First-principles data

rhombohedral K2SnTeO6 (R3, No. 146) | PBEsol | theoretical smallest direct gap 2.752 eV
orthorhombic CoCuPt8 (Cmmm, No. 65) | PBEsol+DMFT | largest lasting moment of a d shell in the paramagnet 1.837 μB | largest instantaneous moment of a d shell 2.023 μB
3R-silver aluminate | DD-r²SCANH | theoretical band gap 3.21 eV; vs observed: band gap 3.2 eV (3-layer polytype, powder, diffuse reflectance)
triclinic CsMgCo2Br8 (P-1, No. 2) | r²SCAN+U+rVV10 | quadrupole coupling size (Mg) 0.357 MHz | highest NQR line (Mg) 0.102 MHz | field gradient Vzz (Co) -2.12 ×10²¹ V/m² | field gradient's asymmetry (Co) 0.53 | quadrupole coupling size (Co) 21.6 MHz | highest NQR line (Co) 4.48 MHz
monoclinic C8H19AlCl2N2 (P2_1, No. 4) | r²SCAN+rVV10 | elastic constant (C44) 8.2 GPa | elastic constant (C55) 4.0 GPa | elastic constant (C66) 3.9 GPa | elastic constant (C15) -0.8 GPa | elastic constant (C25) -0.9 GPa | elastic constant (C35) -0.2 GPa
chalcopyrite ZnGeAs2 (I-42d), on the r2SCAN structure | G₀W₀@r²SCAN | theoretical band gap 1.05 eV; vs observed: band gap 1.15 eV
cubic AgSc2S4 (Fd-3m, No. 227) | r2SCAN | states at the Fermi level per eV per atom of its element (Ag 4d) 0.44 | states at the Fermi level per eV per atom of its element (Sc 3d) 0.083 | states at the Fermi level per eV per atom of its element (S 3p) 0.55
tetragonal KOsBeH7 (P4_122, No. 91) | r2SCAN | net magnetic moment 0.00 μB/atom
rhombohedral CsLi6IrO6 (R-3m, No. 166) | r2SCAN | mean Bader charge (Cs) 0.75 e | mean Bader charge (Li) 0.88 e | mean Bader charge (Ir) 1.98 e | mean Bader charge (O) -1.34 e
tetragonal magnesium molybdate (I4_1/amd, No. 141), holes | HSE06 + SOC | Seebeck coefficient at 600 K (doping 1e+18 per cm³) 864 μV/K | Seebeck coefficient at 600 K (doping 1e+19 per cm³) 665 μV/K | Seebeck coefficient at 600 K (doping 1e+20 per cm³) 467 μV/K | Seebeck coefficient at 600 K (doping 1e+21 per cm³) 270 μV/K
tetragonal BaAl2Te4 (P4/nbm, No. 125), tellurium-site iodine (I_Te) | HSE06 (remark: further charges may be stable) | transition level above valence band (+1/0) 2.20 eV | transition level below conduction band (+1/0) 0.05 eV
Fd-3m ZnCr2O4(100) on Fm-3m MgO(100) | r²SCAN+rVV10 | work of separation 1.27 J/m² | shortest distance across 1.97 Å | interface dipole 1.35 eV
orthorhombic Sc2Ir3Al (Cmmm, No. 65) | r2SCAN | formation energy -1.08 eV/atom
tetragonal perovskite strontium zirconate (001) surface, SrO termination above ZrO2, from the bulk band edges | r2SCAN | surface ionization energy 4.41 eV
orthorhombic MnCu (Pmma, No. 51), 2/2 SL | PBEsol | density of states within about 0.4 eV of the Fermi level 0.958 states/eV per atom
YNiSn (P-62m) | r2SCAN | resistivity times mean free path along worst axis 39.1 ×10⁻¹⁶ Ω m²